Calculated properties

Within r2SCAN, CuAu-type InCuSe₂ (-3% biaxial strain in the (001) plane) is found to have an average volume per atom of 24.0 Å³/atom. Experimentally, unstrained InCuSe2 (I-42d) has a volume of 24.30 Å³/atom (293 K, diffraction). Within r²SCAN+rVV10, MoRbCsSe₄ in P2₁/m is found to have a m_e* of 2.40 m0. Within r²SCAN+U, Ba7Cr(BO3)6 in P-1 is found to have a mean vibrational wavenumber of the Ba sublattice of 99 cm⁻¹, a mean vibrational wavenumber of the Cr sublattice of 319 cm⁻¹, a mean vibrational wavenumber of the B sublattice of 870 cm⁻¹ and a mean vibrational wavenumber of the O sublattice of 446 cm⁻¹. Ga₃TlSr₂P₄ in Cm was studied in PBEsol (remark: doubtful: it relaxed to a cell whose proportions differ from the given one's by over 8%), where its E_f equals -0.59 eV per atom. Within r2SCAN, La₄C₇ in P2₁/c is found to have a mean Bader atomic volume of lanthanum of 21.4 Å^3 and a mean Bader atomic volume of carbon of 15.5 Å^3. Y4Ru3 in I-43m was studied in r2SCAN, where its plasma frequency equals 4.52 eV, its root-mean-square Fermi velocity equals 6.03 ×10⁵ m/s and its ρ_0 × λ equals 15.2 ×10⁻¹⁶ Ω m². Within r2SCAN, ordered Hf₀.₅Zr₀.₅O₂ in I4₁md is found to have a n_o of 2.254 and an index of refraction for c-polarized light of 2.134. LaTe in P6₃/mmc was studied in r²SCAN+rVV10, where its calculated bandgap equals 0.00 eV. When LaTe (NaCl type, Fm-3m) is measured, the band gap is 0 eV (a metal, no gap). Within r2SCAN, ordered Hf₀.₅Zr₀.₅N in P4/mmm (wavelength: 633, thickness: 10) is found to have a lowest plasma energy E_p over electric-field directions of 9.07 eV, an intermediate principal plasma energy normalized to the largest of 1, an energy width ΔE of the transparent range above the lowest plasmon resonance of 0.21 eV, a reflectance (633 nm) of 96 %, a plasmonic figure of merit −ε′/ε″ at 633 nm of 10.78 and a CIELAB L* of 97. Within PBEsol, BiGaO₄ in Cmmm (remark: without LO-TO splitting) is found to have a top zone-centre optical mode of 675 cm⁻¹. Within r²SCAN with HSE06 band edges, a vacancy on the Si sublattice in RuFeTiSi in F4̄3m (in the growth that favours it most) (remark: further charges may be stable) is found to have a defect formation energy E^f for a mid-gap Fermi level of 2.85 eV. NiYSi₂ in Amm2 was studied in HSE06, where its average volume per atom equals 19.0 Å³/atom. Ag4SiSe4 in Cm was studied in r2SCAN, where its elastic stiffness constant C46 equals 2.5 GPa. Sn₄Zn₃PtBa₂ in P4̄m2 was studied in r2SCAN, where its L* value equals 80, its CIELAB a* equals -3, its CIELAB b* (+ yellow, − blue) equals 4 and its CIE 1976 a,b chroma equals 5. Al₂Ru in I4/mmm was studied in PBEsol, where its E_f equals -0.66 eV per atom. The 119Sn Mössbauer resonance in Sn₉MgLa₂ in P4/mmm was studied in r2SCAN, where its mean isomer shift δ with respect to CaSnO₃ or SnO₂ equals 2.57 mm/s.